DFT-r2SCAN predicts that tetragonal Dy₂O₂Te (dysprosium oxide telluride) (I4/mmm, no. 139) has a V/N of 19 A^3/atom. Measurements on Dy2O2Te (I4/mmm) find a volume of 19.09 Å³/atom (diffraction).
DFT-HSE06 predicts that monoclinic BaSnGeO₅(1 0 0) surface (C2/c, no. 15) (top layer O, then O and BaSnGeO, from the bulk band edges) has a surface IP of 7.5 eV.
PET-OMat-S (machine-learned potential) predicts that tetragonal ZrTaMo₂Ge₂ (P4mm, no. 99) has an E_f of -0.3 eV/atom.
DFT-r2SCAN gives trigonal Fe₃Ni₂ (P3̄m1, no. 164) (remark: doubtful: it includes the strain energy of another functional's geometry) an E_f of 0.2 eV/atom.